{"compound": "RbAuPSe2S", "space_group": "C2/m", "method": "r2SCAN+rVV10", "energy above hull [meV/atom]": 1, "cohesive energy [eV/atom]": 3.39, "density [g/cm³]": 5.17, "formation energy with spin-orbit coupling [eV/atom]": -0.604}
{"compound": "CsSn2VBr8", "space_group": "P-1", "method": "HSE", "sizes of the largest moments within atomic spheres (V) [μB]": 1.84}
{"compound": "1L-SnS/1L-MoSi2N4", "method": "r2SCAN+rVV10", "binding energy [meV/Å²]": 17.7, "spacing [Å]": 3.43, "interface dipole [eV]": 0.215}
{"compound": "CaSc5Ag6", "space_group": "Immm", "method": "r²SCAN", "resistivity times mean free path along worst axis [×10⁻¹⁶ Ω m²]": 14.5}
{"compound": "LaHfSbO6", "space_group": "P-31c", "system": "T = 600 K", "method": "r²SCAN", "median free path (heat carriers) [nm]": 13, "median speed (heat carriers) [km/s]": 2.6, "median lifetime (heat carriers) [ps]": 4.7}
{"compound": "SrMg2P2", "space_group": "P-3m1", "method": "B1WC", "calculated band gap [eV]": 2.2}
{"compound": "P4/mmm FePt(101) on P63mc BeO(0001)A", "method": "r2SCAN+rVV10", "shortest distance across [Å]": 1.92, "interface dipole [eV]": -0.241}
{"compound": "gallium monophosphide", "space_group": "F-43m", "system": "beryllium interstitial migration, zinc-blende, +2 charge state", "method": "r²SCAN", "migration barrier (in all three dimensions) [eV]": 0.97}
{"compound": "Zr2PtIr3Si4", "space_group": "P-4m2", "method": "HSE", "elastic constant C33 [GPa]": 305.5, "elastic constant C44 [GPa]": 81.17, "Poisson's ratio (Hill average)": 0.355, "longitudinal speed of sound in a polycrystal [km/s]": 5.358, "transverse speed of sound in a polycrystal [km/s]": 2.540, "elastic Debye temperature [K]": 340.4}
{"compound": "Gd2WO6", "space_group": "P2/c", "system": "T = 300 K", "method": "r²SCAN", "lattice thermal conductivity (a) [W/(m K)]": 3.7, "lattice thermal conductivity (b) [W/(m K)]": 5.1, "lattice thermal conductivity (c) [W/(m K)]": 3.9}
{"compound": "(FexRh1−x)2MnAl (x = 0.75)", "space_group": "I4mm", "system": "randomly mixed alloy", "method": "r²SCAN", "mean nearest neighbour distances (Fe–Fe) [Å]": 2.74, "mean nearest neighbour distances (Fe–Rh) [Å]": 2.92, "mean nearest neighbour distances (Fe–Mn) [Å]": 2.59, "mean nearest neighbour distances (Fe–Al) [Å]": 2.60, "mean nearest neighbour distances (Rh–Rh) [Å]": 2.96, "mean nearest neighbour distances (Rh–Mn) [Å]": 2.60}
{"compound": "MnPtAu2", "space_group": "P4/mmm", "method": "r²SCAN", "plasma frequency [eV]": 4.57, "rms Fermi velocity [×10⁵ m/s]": 8.23, "resistivity times mean free path [×10⁻¹⁶ Ω m²]": 20.3, "lowest plasma frequency [eV]": 3.84, "highest plasma frequency [eV]": 4.90, "resistivity times mean free path along best axis [×10⁻¹⁶ Ω m²]": 17.3}
{"compound": "BiCr2GeO8", "space_group": "Cmmm", "method": "r2SCAN+U", "electrons per atom (filled shells, Bi 6s)": 1.0, "band centre from the Fermi level (filled shells, Bi 6s) [eV]": -10.07, "electrons per atom (filled shells, Bi 6p)": 1.1, "band centre from the Fermi level (filled shells, Bi 6p) [eV]": -5.34, "electrons per atom (filled shells, Cr 3d)": 4.0, "band centre from the Fermi level (filled shells, Cr 3d) [eV]": -2.80}
{"compound": "Ti3AlN2 MAX phase", "method": "HSE", "density of states within about 0.4 eV of the Fermi level [states/eV per atom]": 0.356}
{"compound": "Co2FeSi", "space_group": "P4_2/mmc", "method": "LDA", "remark": "doubtful: it includes the strain energy of another functional's geometry", "energy of formation [eV per atom]": -0.3, "experiment": "Co2FeSi (Fm-3m): formation enthalpy = -154 kJ/mol (powder, 298 K, high-temperature direct synthesis calorimetry)"}
{"compound": "Ca2Ti2SnSiO10", "space_group": "C2", "system": "(010) in-plane biaxial strain of +1.5%", "method": "r2SCAN+D3(BJ)", "volume [Å³ per atom]": 12}
{"compound": "KSrSb", "space_group": "F-43m", "method": "r²SCAN", "energy of formation [eV per atom]": -0.9}
{"compound": "NiPdB", "space_group": "P2_1/m", "method": "r²SCAN", "states at the Fermi level per eV per atom of its element (Ni 3d)": 0.56, "states at the Fermi level per eV per atom of its element (Pd 4d)": 0.36, "states at the Fermi level per eV per atom of its element (B 2p)": 0.23}
{"compound": "AlGaSb2(110) with a Ru2Si overlayer", "method": "r²SCAN", "interface energy [J/m²]": 0.83}
{"compound": "LiVPO4", "space_group": "Cmcm", "method": "r2SCAN+U shifted to the HSE06 gap", "onset of direct absorption at 1 per μm [eV]": 4.88, "calculated onset above band gap [eV]": 0.40, "onset of direct absorption at 10 per μm [eV]": 5.76, "direct absorption at 589 nm [per μm]": 0.00, "efficiency of an ideal solar cell 0.5 μm thick by direct absorption [%]": 0.0}
{"compound": "SrIn2Cl4", "space_group": "C2/m", "method": "r2SCAN+rVV10", "volume [Å³ per atom]": 32}
{"compound": "MnCoPtAu6", "space_group": "Cm", "method": "GGA-PBEsol", "volume [Å³ per atom]": 16}
{"compound": "InGe2NbO8", "space_group": "I-4m2", "method": "r²SCAN", "largest shear thickness coupling k2 [%]": 9.5, "largest clamped film e31f [C/m²]": 1.48, "largest harvesting figure [GPa]": 14.3}
{"compound": "SrCaBi4O8", "space_group": "Cm", "system": "ε_biax = +2.4% in the (100) plane, all other strains zero", "method": "rVV10", "lowest optical phonon at the zone centre (negative if imaginary) [cm⁻¹]": 29.47}